DFT results

Within r²SCAN, MgZrRhAl (space group #216) is found to have a G of 60.3 GPa, an E of 157 GPa, a transverse contraction ratio of 0.30, a theoretical density of 6.13 g/cm³, an incompressibility K of 133 GPa and a universal elastic anisotropy index of 1.4.
Within r²SCAN, Ba2SnS3F2 (space group #62) is found to have a G of 23.2 GPa, an E of 59.1 GPa, a transverse contraction ratio of 0.27, a theoretical density of 4.56 g/cm³, an incompressibility K of 42.7 GPa and a universal elastic anisotropy index of 0.20.
Within r²SCAN, YAg2O4 (space group #15) is found to have a G of 54.4 GPa, an E of 146 GPa, a transverse contraction ratio of 0.34, a theoretical density of 6.96 g/cm³, an incompressibility K of 149 GPa and a universal elastic anisotropy index of 0.50.
Within r²SCAN+rVV10, AuTe2Cl (space group #63) is found to have a G of 19.5 GPa, an E of 51.1 GPa, a transverse contraction ratio of 0.31, a theoretical density of 7.59 g/cm³, an incompressibility K of 41.1 GPa and a universal elastic anisotropy index of 3.2.
Within r²SCAN, PdInF6 (space group P-1) is found to have a G of 22.9 GPa, an E of 55.9 GPa, a transverse contraction ratio of 0.22, a theoretical density of 5.13 g/cm³, an incompressibility K of 30.1 GPa and a universal elastic anisotropy index of 4.1.
Within r²SCAN, MgBe2P2 (space group #164) is found to have a G of 64.4 GPa, an E of 157 GPa, a transverse contraction ratio of 0.22, a theoretical density of 2.43 g/cm³, an incompressibility K of 93.6 GPa and a universal elastic anisotropy index of 0.45.
Within r²SCAN+rVV10, Rb2CuVS4 (space group #70) is found to have a G of 11.5 GPa, an E of 29.9 GPa, a transverse contraction ratio of 0.30, a theoretical density of 3.32 g/cm³, an incompressibility K of 22.7 GPa and a universal elastic anisotropy index of 3.0.
TiSi (space group #63) was studied in r²SCAN, where its G equals 98.6 GPa, its E equals 244 GPa, its transverse contraction ratio equals 0.24, its theoretical density equals 4.27 g/cm³, its incompressibility K equals 153 GPa and its universal elastic anisotropy index equals 0.72. When TiSi (Pnma) is measured, the Young's modulus is 255 GPa (polycrystal, nanoindentation at 50 mN). When TiSi (orthorhombic, Pnma) is measured, the density is 4.34 g/cm³ (printed as specific gravity).
Within r²SCAN, Nb5Cu4Ge4 (space group #87) is found to have a G of 89.4 GPa, an E of 230 GPa, a transverse contraction ratio of 0.29, a theoretical density of 8.60 g/cm³, an incompressibility K of 181 GPa and a universal elastic anisotropy index of 0.26.
Ce3(BO3)2Cl3 (space group #176) was studied in r²SCAN+U, where its G equals 26.2 GPa, its E equals 69.6 GPa, its transverse contraction ratio equals 0.33, its theoretical density equals 4.98 g/cm³, its incompressibility K equals 66.0 GPa and its universal elastic anisotropy index equals 4.8.
Within r²SCAN, ZnGaAlSe4 (space group #82) is found to have a G of 27.8 GPa, an E of 69.0 GPa, a transverse contraction ratio of 0.24, a theoretical density of 4.69 g/cm³, an incompressibility K of 44.8 GPa and a universal elastic anisotropy index of 0.84.
Within r²SCAN, CaRuAl4 (space group #51) is found to have a G of 49.0 GPa, an E of 122 GPa, a transverse contraction ratio of 0.24, a theoretical density of 3.70 g/cm³, an incompressibility K of 78.9 GPa and a universal elastic anisotropy index of 0.52.
Within r²SCAN+rVV10, Rb4BeNb2Te8 (space group P-1) is found to have a G of 6 GPa and an E of 15 GPa.
ZrTi4N (space group #15) was studied in r²SCAN, where its G equals 67.1 GPa, its E equals 173 GPa, its transverse contraction ratio equals 0.29, its theoretical density equals 5.14 g/cm³, its incompressibility K equals 135 GPa and its universal elastic anisotropy index equals 0.27.
PdAg4Zn5 (space group #123) was studied in r²SCAN, where its G equals 24.6 GPa, its E equals 68.9 GPa, its transverse contraction ratio equals 0.40, its theoretical density equals 9.45 g/cm³, its incompressibility K equals 115 GPa and its universal elastic anisotropy index equals 18.
Within r²SCAN, Y2Fe2Si2B (space group #12) is found to have a G of 75.6 GPa, an E of 181 GPa, a transverse contraction ratio of 0.20, a theoretical density of 5.28 g/cm³, an incompressibility K of 99.9 GPa and a universal elastic anisotropy index of 0.58.
TlV4Se6S2 (space group #8) was studied in r²SCAN, where its G equals 12 GPa and its E equals 31 GPa.
Within r²SCAN, TaNb2C2 (space group Immm) is found to have a G of 138 GPa, an E of 348 GPa, a transverse contraction ratio of 0.26, a theoretical density of 9.94 g/cm³, an incompressibility K of 244 GPa and a universal elastic anisotropy index of 0.29.
Within r²SCAN+rVV10, Na2Ba4O5 (space group #164) is found to have a G of 37 GPa and an E of 96 GPa.
Within r²SCAN, Y2Au4Zn5 (space group #69) is found to have a G of 43.9 GPa, an E of 116 GPa, a transverse contraction ratio of 0.32, a theoretical density of 10.4 g/cm³, an incompressibility K of 107 GPa and a universal elastic anisotropy index of 0.28.
Within r²SCAN, CaAl2O4 (space group #11) is found to have a G of 100 GPa and an E of 251 GPa.
Within r²SCAN, YIrGa (space group Pnma) is found to have a G of 34.6 GPa, an E of 95.5 GPa, a transverse contraction ratio of 0.38, a theoretical density of 10.3 g/cm³, an incompressibility K of 133 GPa and a universal elastic anisotropy index of 1.2.
Within r²SCAN, V2Pd13 (space group #2) is found to have a G of 64.9 GPa, an E of 174 GPa, a transverse contraction ratio of 0.34, a theoretical density of 11.2 g/cm³, an incompressibility K of 182 GPa and a universal elastic anisotropy index of 1.1.
francisite-type ErCu3O2(SeO3)2Cl was studied in r²SCAN, where its G equals 36.0 GPa, its E equals 96.2 GPa, its transverse contraction ratio equals 0.34, its theoretical density equals 5.50 g/cm³, its incompressibility K equals 97.0 GPa and its universal elastic anisotropy index equals 0.18.
Sc2Ru4Ga3 (space group #12) was studied in r²SCAN, where its G equals 67.4 GPa, its E equals 178 GPa, its transverse contraction ratio equals 0.32, its theoretical density equals 8.58 g/cm³, its incompressibility K equals 164 GPa and its universal elastic anisotropy index equals 0.55.
Ni5Ge2 (space group #185) was studied in r²SCAN, where its G equals 49.1 GPa, its E equals 136 GPa, its transverse contraction ratio equals 0.38, its theoretical density equals 9.06 g/cm³, its incompressibility K equals 196 GPa and its universal elastic anisotropy index equals 0.42.
Within r²SCAN, SnTe3O8 (space group #206) is found to have a G of 38 GPa and an E of 83 GPa.
HfAg4Zn5 (space group #123) was studied in r²SCAN, where its G equals 35.8 GPa, its E equals 96.9 GPa, its transverse contraction ratio equals 0.35, its theoretical density equals 9.75 g/cm³, its incompressibility K equals 109 GPa and its universal elastic anisotropy index equals 3.2.
Within r²SCAN, Ga5P3Se2S (space group #25) is found to have a G of 36.6 GPa, an E of 91.5 GPa, a transverse contraction ratio of 0.25, a theoretical density of 4.34 g/cm³, an incompressibility K of 60.6 GPa and a universal elastic anisotropy index of 0.92.
V7Ru (space group I4/mmm) was studied in r²SCAN, where its G equals 49.9 GPa, its E equals 139 GPa, its transverse contraction ratio equals 0.39, its theoretical density equals 7.22 g/cm³, its incompressibility K equals 216 GPa and its universal elastic anisotropy index equals 1.5.
Within r²SCAN, Mg4ZrAg5 (space group #123) is found to have a G of 30.7 GPa, an E of 81.2 GPa, a transverse contraction ratio of 0.32, a theoretical density of 6.56 g/cm³, an incompressibility K of 77.1 GPa and a universal elastic anisotropy index of 3.1.
Within r²SCAN+rVV10, Zn2PI (space group I-42d) is found to have a G of 21 GPa and an E of 56 GPa.